Experimental results

- Gd2Ru2O7 (cubic pyrochlore, Fd-3m, 88 atoms per cell, powder XRD): volume of the unit cell (experimental) 1072 Å³, or 12.18 Å³ per atom
- NiH8C4N2O4 (C2/m, Z = 2, 293 K, diffraction): volume of the unit cell (experimental) 323.9 Å³, or 8.53 Å³ per atom
- Ba2NiSi3 (P-62m, 18 atoms per cell, 293 K): volume of the unit cell (experimental) 442.6 Å³, or 24.59 Å³ per atom
- CuAlTe2 (chalcopyrite, I-42d, Z = 4, 298 K): volume of the unit cell (experimental) 421.4 Å³, or 26.34 Å³ per atom
- BaMnO3 (2H-BaNiO3 type, P63/mmc, 10 atoms per cell): volume of the unit cell (experimental) 135.4 Å³, or 13.54 Å³ per atom
- NpAl2 (C15, Fd-3m, Z = 8): volume of the unit cell (experimental) 472.7 Å³, or 19.70 Å³ per atom
- Au5Hg8 (Cu5Zn8 type, I-43m, 52 atoms per cell): volume of the unit cell (experimental) 976.2 Å³, or 18.77 Å³ per atom
- NbZn3 (Pm-3m, 4 atoms per cell, diffraction): volume of the unit cell (experimental) 60.88 Å³, or 15.22 Å³ per atom